Computed values

* Cr2B in I4/mcm: PBEsol+DMFT electronic specific-heat coefficient γ 7.869 mJ/(mol K²); vs experiment: Cr2B (Fddd): Sommerfeld coefficient 11.1 mJ/(mol K²) (from 2 to 10 K, from the heat capacity, on a polycrystal)
* Pt-Cu-Ga compound Pt$_6$Cu$_5$Ga in Immm: DFT (r2SCAN) convex hull distance ΔE$_{hull}$ 6 meV/atom, E$_{coh}$ 4.99 eV/atom, DOS at E$_F$ 0.41 per eV per atom, bare electronic specific heat coefficient γ 11.5 mJ/(mol K²), mass per unit volume 15.84 g cm⁻³, ΔH$_f$ (incl. SOC) -0.276 eV/atom
* Zr4RhCu in I422: DFT (r2SCAN) convex hull distance ΔE$_{hull}$ 12 meV/atom, E$_{coh}$ 5.71 eV/atom, DOS at E$_F$ 1.07 per eV per atom, bare electronic specific heat coefficient γ 15.12 mJ/(mol K²), mass per unit volume 7.61 g cm⁻³
* SrCo$_3$Si$_2$ (strontium cobalt silicide) in P6/mmm: DFT (r2SCAN) convex hull distance ΔE$_{hull}$ 119 meV/atom, E$_{coh}$ 4.48 eV/atom, DOS at E$_F$ 0.45 per eV per atom, bare electronic specific heat coefficient γ 6.30 mJ/(mol K²), mass per unit volume 6.21 g cm⁻³